DFT results

r2SCAN meta-GGA predicts that Rb3KTl2F6 (space group C2/m, monoclinic) has a formation energy of -2.5 eV atom⁻¹. r2SCAN meta-GGA predicts that SnGaZr$_{6}$ (space group Pm-3) has a bare intraband plasma frequency ħω_p of 3.58 eV, a lowest plasmon energy of 16.22 eV, a −Re(ε)/Im(ε) at a wavelength of 633 nm of 0.26, a solar absorptance α$_{s}$ (opaque) of 36 %, a T$_{lum}$ (film thickness 10 nm) of 23 % and a ⟨ε$_{2}$^inter⟩ (800–2500 nm) of 52. r2SCAN meta-GGA gives the interface between Sb$_{3}$Ru and amorphous HfO$_{2}$ (remark: a learned potential made the glass) a work function Φ of the detached electrode of 4.52 eV and an unrelaxed work of separation of 0.188 J/m². r2SCAN+rVV10 gives BL AuBr a work of separation W$_{sep}$ of 0.254 J/m², a shear stiffness per unit area of 17.7 GPa/nm and a spacing between the closest atomic planes of the two layers of 2.35 angstrom. HSE06 hybrid DFT gives ZrAuF$_{6}$ (space group P-1) a calculated minimum vertical gap between the valence and conduction bands of 3.26 eV and a bandgap calculated with spin–orbit coupling (SOC) of 3.06 eV. GGA-PBEsol gives MgCu2-type Al$_{2}$Gd a compression modulus of 81 GPa. Experimentally, it has a bulk modulus of 75.3 GPa. r2SCAN meta-GGA predicts that the (110) face of Cr$_{2}$As (space group P4/nmm) (outermost layer a half layer of Cr, subsurface CrAs) has a shift of the outer Cr atoms toward the vacuum, relative to the slab midplane of -0.25 angstrom. r2SCAN+rVV10 gives GeBPO5 (space group Pna21) a volume of 14 Å³/atom. r2SCAN+rVV10 predicts that amorphous Si61Y39 oxynitride with 14% N (remark: a learned potential made the glass) has a ρ of 3.72 g cm⁻³. r2SCAN meta-GGA predicts that Ga$_{2}$Pd$_{5}$Sc (space group I4/mmm) has a number of 4p electrons per gallium atom in filled states of 2.2 and an occupied Ga 4p band center relative to the Fermi level of -4.33 eV. r2SCAN meta-GGA predicts that Co$_{6}$Hf$_{5}$Mg (space group Immm) has a bare plasma frequency ω$_{pl}$ of 3.22 eV, a root mean square (RMS) electron velocity on the Fermi surface of 4.51 ×10⁵ m/s, a λ × ρ$_{0}$ of 22.7 ×10⁻¹⁶ Ω m², a minimum plasma frequency of 2.80 eV, a maximum plasma energy ħω_p of 3.47 eV and a ρ$_{0λ}$ along the best axis of 19.8 ×10⁻¹⁶ Ω m². r2SCAN meta-GGA gives CoMnScP$_{2}$ (space group I-4m2) a bare plasma frequency ω$_{pl}$ of 3.80 eV, a root mean square (RMS) electron velocity on the Fermi surface of 3.74 ×10⁵ m/s, a λ × ρ$_{0}$ of 14.6 ×10⁻¹⁶ Ω m², a minimum plasma frequency of 3.33 eV, a maximum plasma energy ħω_p of 4.60 eV and a ρ$_{0λ}$ along the best axis of 11.1 ×10⁻¹⁶ Ω m². HSE06 hybrid DFT gives K2YO6I (space group Fm-3m) (+3% biaxial strain in the (001) plane, other dimensions held) (remark: without LO-TO splitting) an ω$_{max}$(Γ) of 762 cm⁻¹. r2SCAN meta-GGA predicts that oxygen interstitial at the TiSi(010)/Si(110) interface (1.59 x 10^14 cm^-2) (remark: a nearly equal site gives another shift; an idealized interface; this method failed its lab check) has an n-type Schottky barrier Φ$_{Bn}$ of 0.35 eV and a valence-band Schottky barrier of 0.43 eV. LAK predicts that NiZnNbMg (space group F-43m) has a formation energy of 0.0 eV atom⁻¹. r2SCAN+rVV10 predicts that La$_{3}$PSe$_{2}$ (space group P-3m1) has a real permittivity ε′ at 633 nm of 2.2 and an Im(ε) at 633 nm of 1.9.